* IrCd2 in Fm-3m: LDA volume 19.8 Å³/atom
* CaPb4Se5 in I4/mmm: r2SCAN+rVV10 volume 28.4 Å³/atom
* K3NpZr2Te6 in P-1: r2SCAN+rVV10 volume 33.0 Å³/atom
* At4 U1 in C2/m, monoclinic: r2SCAN+rVV10 volume 46.6 Å³/atom
* Hf9 S17 in P3m1, trigonal: r²SCAN volume 24.2 Å³/atom
* ordered Ba<sub>0.5</sub>Ca<sub>0.5</sub>F in R-3m, rhombohedral: HSE06 volume 26.6 Å³/atom
* N3 Ni4 in I4/mmm, tetragonal: SevenNet-l3i5 (machine-learned potential) volume 9.0 Å³/atom
* Ga1 Ge2 Y1 in P4/mmm, tetragonal: SevenNet-0 (machine-learned potential) volume 20.2 Å³/atom
* Ca7 Mg1 in I4/mmm, tetragonal: r²SCAN volume 39.9 Å³/atom
* Ag1 In1 Se3 Zr1 in P2<sub>1</sub>/m, monoclinic: r2SCAN+rVV10 volume 24.9 Å³/atom
* Ni1 Pd5 V2 in I4/mmm, tetragonal: r2SCAN+rVV10 (remark: doubtful) volume 13.9 Å³/atom
* Ca2 N2 Ni1 in C2/m, monoclinic, uniaxial strain ε = +1% along [010]: PET-OMAD-S (machine-learned potential) volume 14.8 Å³/atom; vs measured: unstrained Ca2 N2 Ni1 (I4/mmm): volume = 15.56 Å³/atom (297 K, diffraction)
* half-Heusler LiCdAs in F-43m: r²SCAN volume 20.6 Å³/atom
* Sm-211 (BaSm<sub>2</sub>CuO<sub>5</sub>): HSE06+D3 volume 13.9 Å³/atom; vs measured: volume = 14.42 Å³/atom (diffraction)
* N3 Sc1 Sn2 in P-3m1, trigonal: PET-OMAD-S (machine-learned potential) volume 13.0 Å³/atom
* Al2 Ni1 Pt1 in I-4m2, tetragonal: r2SCAN+rVV10 volume 13.1 Å³/atom